DFT results

Calculations on MoAu3 (R-3m, rhombohedral) with MACE-MPA-0 (machine-learned potential) yield a lowest optical phonon at the zone centre (negative if imaginary) of 36.60 cm⁻¹.

With r2SCAN, we obtain for Ti2Co3In (P-3m1, trigonal) a volume of 13.7 Å³ per atom.

With r2SCAN+rVV10, we obtain for Tl2Bi2SnS6 (P-31m, trigonal) an energy above hull of 54 meV/atom, a cohesive energy of 3.34 eV/atom, a density of 6.26 g/cm³ and a formation energy with spin-orbit coupling of -0.362 eV/atom.

Calculations on Ca2Pt2Bi (C2/c, monoclinic) with r2SCAN yield a bulk modulus of 74 GPa.

Calculations on an isolated Ga solute atom in TaW7 (Im-3m, cubic) with r2SCAN (remark: it replaces W) yield a heat of solution at saturation of 1.13 eV and a change of volume of -1.1 Å³ per solute atom.

With HSE06, we obtain for ZnF2·4H2O (Pca21, orthorhombic) a theoretical band gap of 7.13 eV.

With r2SCAN, we obtain for BaSrIr2 (Amm2, orthorhombic) (remark: metallic, and in good metals electrons carry most of the heat) a bulk over shear modulus of 2.59, a longitudinal sound speed of 3.16 km/s, a transverse sound speed of 1.60 km/s, a mean sound speed of 1.79 km/s, a Debye temperature of 173 K and a minimum lattice thermal conductivity of 0.37 W/(m K).

With r2SCAN+rVV10 with HSE06 band edges, we obtain for a terbium-on-rubidium antisite in Rb2TbScTe4 (P2/m, monoclinic) (site 1e at 0.5 0.5 0) a unpaired electrons outside 4f shells (charge +2) of 0.00, a unpaired electrons outside 4f shells (charge +1) of 1 and a unpaired electrons outside 4f shells (charge 0) of 2.

With r2SCAN with HSE06 band edges, we obtain for substitutional oxygen on the nitrogen site in Mg4ZrN4 (P-1, triclinic) (site 2i at 0.35 0.34 0.49, in the growth that favours it most) (remark: further charges may be stable) a formation energy with Fermi level at valence band top (charge +1) of -1.92 eV.

Calculations on Lu2GeO5 (C2/c, monoclinic) (at 600 K) with r2SCAN yield a frequency below which heat is carried (50%) of 45 cm-1 and a frequency below which heat is carried (90%) of 232 cm-1.

Calculations on C17H20O2 (P-1, triclinic) with r2SCAN+rVV10 yield a volume of 8.1 Å³ per atom.

Calculations on LaScRh (P4/nmm, tetragonal) with r2SCAN yield an electrons per atom (filled shells, La 5d) of 2.4, a band centre from the Fermi level (filled shells, La 5d) of -1.77 eV, an electrons per atom (filled shells, La 4f) of 0.2, a band centre from the Fermi level (filled shells, La 4f) of -2.24 eV, an electrons per atom (filled shells, Sc 3d) of 1.7 and a band centre from the Fermi level (filled shells, Sc 3d) of -1.78 eV.

With r2SCAN, we obtain for Ta6CrOsRu4 (Immm, orthorhombic) (at 3 GPa) a lattice constant a of 4.375 Å, a lattice constant b of 6.393 Å, a lattice constant c of 13.19 Å, a density of 15.59 g/cm³, a mean distance to the nearest neighbour of 2.680 Å and a shortest distance from Ru to its first shell of neighbours of 2.688 Å.

Calculations on Ca2P2Se6 (P21/c) with r2SCAN yield an electronic permittivity by r2SCAN of 6.13.

Calculations on La2Pd2Au (P4/mbm, tetragonal) with r2SCAN yield a states at Fermi level with spin-orbit coupling of 0.74 per eV per atom.

Calculations on C16H20N2O8 (P-1, triclinic) with r2SCAN+rVV10 yield an electrons per atom (filled shells, C 2p) of 2.6, a band centre from the valence band top (filled shells, C 2p) of -5.70 eV, an electrons per atom (filled shells, H 1s) of 0.5, a band centre from the valence band top (filled shells, H 1s) of -6.73 eV, an electrons per atom (filled shells, O 2p) of 4.6 and a band centre from the valence band top (filled shells, O 2p) of -5.34 eV.

With the RPA on formation and cohesion (on r2SCAN's orbitals), we obtain for aluminum iodide (C2/m, monoclinic) a formation energy by the RPA of -0.82 eV per atom and a cohesive energy by the RPA of 2.51 eV per atom. In the lab, AlI3 (P21/c) shows a formation enthalpy of -313.8 kJ/mol, or -0.8131 eV/atom (298 K) and a cohesive energy of 2.46 eV per atom (heats of formation).

Calculations on Sc8TiGa2 (C2/m, monoclinic) with r2SCAN yield a states at the Fermi level of 0.87 per eV per atom.

Calculations on molybdenum ditelluride (P-6m2, hexagonal) with r2SCAN+rVV10 yield an energy above hull of 8 meV/atom, a cohesive energy of 3.97 eV/atom, a density of 7.46 g/cm³ and a formation energy with spin-orbit coupling of -0.289 eV/atom. As measured, MoTe2 (P21/m) has a formation enthalpy of -84 kJ/mol (powder, 298.15 K, quoted from O'Hare and Hope). As measured, MoTe2 (P63/mmc) has a cohesive energy of 4.05 eV per atom (heats of formation). As measured, MoTe2 (hexagonal, P63/mmc) has a density of 7.7 g/cm³ (298 K).

With PBE0, we obtain for C on N's site next to a vacancy of Al in wurtzite AlN (P63mc) (remark: C_N–v_Al can rearrange into a lower defect) a transition level above valence band (-2/-3) of 3.54 eV.

With r2SCAN+U, we obtain for SrMn2(P2O7)2 (P-1, triclinic) (at 600 K) a cubic forces at classical thermal displacements percent of harmonic of 19, a four phonon percent of heat carrying phonons scattering of 26 and a tunnelling percent of conductivity of 39.

Calculations on gold diantimonide (P-3m1, trigonal) with r2SCAN+rVV10 yield a nearest neighbours (Au–Sb) of 2.80 Å.

Calculations on Hf5Si3B (P63/mcm, hexagonal) with r2SCAN yield a volume of 16.7 Å³ per atom.

With HSE06, we obtain for C3H10NO5P (P21/c) a theoretical band gap of 6.72 eV.